Task: estimate the HISS result for a (110)-oriented IrNi₃B₂ surface (C2/m, #12) (10.1 Å thin film).
Answer: theoretical band-gap energy 0.0 eV

Task: estimate the HSE06 result for Rb2PbMgCl6 (Fm-3m).
Answer: theoretical band-gap energy 4.8 eV

Task: estimate the HSE06 result for hexagonal perovskite Ba₃MgRu₂O₉.
Answer: theoretical band-gap energy 2.7 eV

Q: What does HSE06 give for Ba₂YV₃O₁₁ (P2₁/c, #14)?
A: The theoretical band-gap energy is 5.1 eV.

Task: estimate the HSE06 result for the (110) surface of Ti4MoCo3 (P4/mmm) (10.7 Å film).
Answer: theoretical band-gap energy 0.0 eV

Q: What does HSE06 give for Ba₂Rh₃O₉ (I23, #197)?
A: The theoretical band-gap energy is 0.0 eV.

Task: estimate the HSE06 result for La2Ni2Ge2C (C2/m).
Answer: theoretical band-gap energy 0.0 eV

Q: What does GW (G₀W₀@r2SCAN) give for ordered Cs₀.₅Rb₀.₅Sc₃In₃NO₂F₂₀ (Pm, #6)?
A: The theoretical band-gap energy is 7.9 eV.

Q: What does WC give for ordered Zr₀.₅Hf₀.₅PdSi₂ (Pm, #6)?
A: The theoretical band-gap energy is 0.0 eV.

Q: What does HSE06 give for Mn₃SnO₈ (P2, #3)?
A: The theoretical band-gap energy is 2.2 eV.

Task: estimate the HSE06 result for NaSr₃TaO₆ (R3̄c, #167).
Answer: theoretical band-gap energy 5.5 eV

Q: What does r2SCAN+rVV10 give for BaSr₃CdZn₃Sn₁₉ (R3m, #160)?
A: The theoretical band-gap energy is 0.1 eV.

Task: estimate the HSE06 result for CuAgAl₂S₃Te (P1, #1) (P1 configuration, 50% heteroatomic pairs).
Answer: theoretical band-gap energy 1.6 eV

Task: estimate the HSE06 with spin-orbit coupling result for BiTeBr (P3m1).
Answer: theoretical band-gap energy 0.6 eV
As measured, BiTeBr (P3m1) has a band gap of 0.47 eV (295 K, indirect, absorption edge).

Q: What does PBEsol give for MgS (magnesium sulfide) (P4₂/mnm, #136) (external pressure of 4 GPa)?
A: The theoretical band-gap energy is 3.5 eV.

Task: estimate the HSE06 result for KMoO2 (R-3m).
Answer: theoretical band-gap energy 3.0 eV

Task: estimate the TM result for MgCd₅S₂Te₄ (P3m1, #156) (external pressure of 3 GPa).
Answer: theoretical band-gap energy 0.5 eV

Q: What does HSE06 give for SrNi₂P₂ (I4/mmm, #139)?
A: The theoretical band-gap energy is 0.0 eV.
As measured, SrNi2P2 (phase not stated) has a band gap of 0 eV (a metal, no gap).

Q: What does r2SCAN give for Mo₃Ru₂Cu₃ (Amm2, #38)?
A: The theoretical band-gap energy is 0.0 eV.

Task: estimate the r2SCANh result for YSc₁₇Ir₆O₃₆ (P1, #1).
Answer: theoretical band-gap energy 3.5 eV

Q: What does HSE06 give for K₇PbBi₂B₁₅O₃₀ (R32, #155)?
A: The theoretical band-gap energy is 4.5 eV.

Q: What does HSE06 give for delafossite PtCoO₂ ([11̄00], [0001] shear strain component = +2.25%)?
A: The theoretical band-gap energy is 0.0 eV.
In experiments on unstrained PtCoO2 (delafossite 3R, R-3m), the band gap is 0 eV (metallic, no gap).

Q: What does HSE06 give for ordered TaW₀.₅Mo₂.₅ (Fmmm, #69)?
A: The theoretical band-gap energy is 0.0 eV.

Task: estimate the HSE06 result for InGa₆PN₃Sb₃ (Cm, #8).
Answer: theoretical band-gap energy 0.0 eV

Task: estimate the HSE06 result for LiSr2ReN4 (P21/m).
Answer: theoretical band-gap energy 2.9 eV

Q: What does PBE0-1/3+SOC give for CsScS₂O₈ (P3̄m1, #164)?
A: The theoretical band-gap energy is 7.9 eV.

Task: estimate the r2SCAN result for Re₃Rh (P6₃/mmc, #194).
Answer: theoretical band-gap energy 0.0 eV

Task: estimate the HSE06+D3 result for perovskite BaZrS3 (Pnma).
Answer: theoretical band-gap energy 1.8 eV
As measured, it has a band gap of 1.81 eV (distorted perovskite, ceramic, 300 K, photoluminescence).

Task: estimate the HSE06 result for CaLaMg4Cu4 (P-1) (on the lattice of CaScMg4Cu4).
Answer: theoretical band-gap energy 0.0 eV

Task: estimate the PBEsol result for HfTi3Se8 (P1) (remark: doubtful: the gap is so narrow that the bands may be crossed or inverted).
Answer: theoretical band-gap energy 0.1 eV

Q: What does evGW0@PBEsol give for Rh2O3(II)-type gallium oxide (-2% [001] uniaxial strain)?
A: The theoretical band-gap energy is 4.5 eV.
In the lab, unstrained Ga2O3 (C2/m) shows a band gap of 4.9 eV (bulk).

Task: estimate the PBEsol+DMFT result for PtPdNi₂Si₂ (P4mm, #99).
Answer: theoretical band-gap energy 0.0 eV